Computed values

PBE0 predicts that InPS4 [I-4] (on the r2SCAN structure) has a calculated electronic band gap of 4.2 eV. As measured, InPS4 (I-4) has a band gap of 3.44 eV.